Calculations on Nb5V (space group C2/m) with HSE06 yield an atomic volume of 17.1 Å³/atom.

Calculations on Mg4PtBi (space group C2/c) with r2SCAN yield an atomic volume of 23.1 Å³/atom.

Calculations on (NO2)BF4 (space group P21/c) with r2SCAN+rVV10 yield an atomic volume of 11.8 Å³/atom. In experiments on (NO2)BF4 (P21/c), the volume is 12.36 Å³/atom (100 K, diffraction).

Calculations on antiperovskite MgCo3C (space group Pm-3m) with r2SCAN yield an atomic volume of 10.7 Å³/atom.